DFT results

NdNiGe2 (Cmcm) by r2SCAN → absorption cross section per unit volume of a small sphere in water from 400 to 700 nm 15 μm²/μm³, absorption cross section per unit volume of a small sphere in water from 700 to 1350 nm 6.7 μm²/μm³
MgZrRhAl (F-43m) by r2SCAN → frequency of the strongest Raman-active phonon 247 cm⁻¹, area fraction of the most intense Raman line in per cent 75, scattering efficiency per unit path length and solid angle of the strongest Raman peak 12000 ×10⁻⁹ per cm per sr, differential Raman cross section per unit volume summed over all lines 16000 ×10⁻⁹ per cm per sr, mean ε_∞ 20.42
quaternary Heusler MnCoNiSn, +1% equibiaxial strain in (001), other strain components zero by HSE06 → net magnetic moment μ 1.52 Bohr magnetons per atom [observed: unstrained MnCoNiSn (F-43m): saturation moment per atom = 1.2 μB (5 K, magnetisation isotherm to 50 kOe)]
Mg2Cd4SeSTe4 (Cm) by MACE-MPA-0 (machine-learned potential) → bulk modulus 37 GPa
Cu3O4 (P21) by r²SCAN+U → maximum on-site magnetic moment 0.60 Bohr magnetons, saturation magnetization 0.00 T, energy advantage of parallel spin alignment over the best alternative arrangement -9 meV per magnetic atom
ZrTi2Te (Cmcm) by r2SCAN → bulk resistivity times mean free path along the axis where the product is largest 30.5 ×10⁻¹⁶ Ω m²
C10H10Au2Cl2N2Se2 (P-1) by B1WC → calculated smallest valence-to-conduction band gap at the same k-point 3.055 eV
MgGa2TeO6(100) slab (C2/c), Ga termination above O, from the bulk band edges by HSE06 → surface electron affinity (EA) 2.37 eV
AlSbO3 (R-3) by r²SCAN+rVV10 → bulk modulus 49 GPa
zero-dimensional perovskite Cs4PbBr6 (R-3c) by r²SCAN shifted to the HSE06 gap with spin–orbit coupling → real part of the refractive index at 589 nm with the electric field perpendicular to c 1.86, refractive index n in the crystallographic c direction at λ = 589 nm 1.87
NbTiB4 (P6/mmm), on the lattice of ZrTiB4 by PBEsol → density of states within about 0.2 eV of the Fermi energy 0.271 states/eV per atom, free-carrier plasma energy averaged over all directions 6.458 eV, ab-plane unscreened plasma frequency 6.517 eV, c-axis Drude plasma frequency 6.340 eV, directionally averaged resistivity–mean free path product 9.048 10⁻¹⁶ Ω m², basal-plane ρλ 8.877 10⁻¹⁶ Ω m²
CaCu12 (C2/m), neutral carbon interstitial defect, 26-atom supercell by r²SCAN+D4 → density of states within about 0.4 eV of the Fermi energy 0.324 states/eV per atom